Calculated properties

At the HSE06 level, Ga2Sc2BN5 in Imm2 (in the unit cell of Ga2Al2BN5) shows a calculated band-gap energy of 3.29 eV.
At the HSE06+D3 level, F in Cmce (at 4 GPa) shows a calculated band-gap energy of 6.28 eV.
At the r2SCAN level, ScRuIr2B in P4/mmm shows a calculated band-gap energy of 0.00 eV.
At the BEEF-vdW level, Ag3TiRh4 in P4/mmm shows a calculated band-gap energy of 0.00 eV.
At the HSE06 level, Mn2FeN2 in I4/mmm shows a calculated band-gap energy of 0.00 eV.
According to HSE06, Cu2Ti3Sb(PO4)6 in R3 has a calculated band-gap energy of 1.34 eV.
According to r2SCAN, La3Mg11 in Immm has a calculated band-gap energy of 0.00 eV.
At the PBEsol level, BaCu2Sb2 in P4/nmm shows a calculated band-gap energy of 0.00 eV.
At the HSE06 level, RbAgZrSe3 in P21/m shows a calculated band-gap energy of 1.21 eV.
At the HSE06 level, LiHgVO4 in P-421m shows a calculated band-gap energy of 3.90 eV.
According to HSE06, a random mixed crystal of ZnSi0.375Ge0.625N2 in Pna2_1 has a calculated band-gap energy of 3.90 eV.
According to HSE06, KLiSnCl6 in P-31c has a calculated band-gap energy of 4.51 eV.
At the CAM-B3LYP level, ScNi2TaO6 in R3 shows a calculated band-gap energy of 7.92 eV.
At the r2SCAN+SOC level, Co2NiGe2 in R3m shows a calculated band-gap energy of 0.00 eV.
According to r2SCAN+rVV10, TlPb2InBr6 in R3 has a calculated band-gap energy of 2.89 eV.
At the r2SCAN level, Ta4Nb2Ga3C3 in C2/c shows a calculated band-gap energy of 0.00 eV.
According to r2SCAN+U, ZnMnCr2F8 in C2/m has a calculated band-gap energy of 1.89 eV.
According to HSE06, MgScNO in P4/mmm has a calculated band-gap energy of 2.02 eV.
According to PBEsol, La16Rh15In8B in Imm2 has a calculated band-gap energy of 0.00 eV.
According to r2SCAN, Cu2ZnSiTe3S in Pc has a calculated band-gap energy of 0.66 eV.
At the HSE06 level, LiPa3O8 in Pm-3m shows a calculated band-gap energy of 4.07 eV.
According to HSE06, Sr3TaP3O in Pnma has a calculated band-gap energy of 1.99 eV.
According to HSE06, SrPuBr6 in R-3 has a calculated band-gap energy of 2.10 eV.
According to r2SCAN, Sr5Ga2 in C2/c has a calculated band-gap energy of 0.00 eV.
As measured, Bi2MgO6 (P42/mnm) has a band gap of 1.66 eV (trirutile, powder, UV-Vis diffuse reflectance). According to GW (G0W0@HSE06), Bi2MgO6 in P42/mnm has a calculated band-gap energy of 1.59 eV.
According to vdW-DF3-opt1, MgRh5 in P-62m has a calculated band-gap energy of 0.00 eV.
According to r2SCAN, YSc2Pd2 in P4/mbm has a calculated band-gap energy of 0.00 eV.
According to HSE06, AgZn2GaS4 in I-42m has a calculated band-gap energy of 2.72 eV.
According to HSE06, Sr4CuRh2O9 in C2 has a calculated band-gap energy of 0.97 eV.
According to HSE06, KNaLaNbO5 in P4/nmm has a calculated band-gap energy of 5.09 eV.
At the HISS level, SrMgS2O8 in R-3 ((0001)-plane biaxial strain: +3%) shows a calculated band-gap energy of 9.13 eV.
At the HSE06 level, CaLaO(BO3) in Pnma shows a calculated band-gap energy of 5.49 eV.